First-principles data

Zn11SiSb10 (space group P1, no. 1)
functional: r2SCAN
volume: 23.8 A^3/atom

Nb2MgSi (space group Pmc21, no. 26)
functional: r2SCAN
volume: 17.9 A^3/atom

CsCl-type GaRu
functional: r2SCAN+D3
volume: 13.3 A^3/atom
expt.: volume 13.64 Å³/atom (diffraction)

BeZnSe2 (space group I-42d)
functional: PBEsol+D3
volume: 19.0 A^3/atom

Cu3O (space group P-31m, no. 162)
functional: r2SCAN-L
volume: 10.9 A^3/atom

AgAuHf (space group I4mm, no. 107)
functional: r2SCAN
volume: 18.3 A^3/atom

AlNbZr2 (space group Cmcm, no. 63)
functional: r2SCAN
volume: 19.8 A^3/atom

Zn3FrF9 (space group P6/mmm, no. 191)
functional: r2SCAN
volume: 14.2 A^3/atom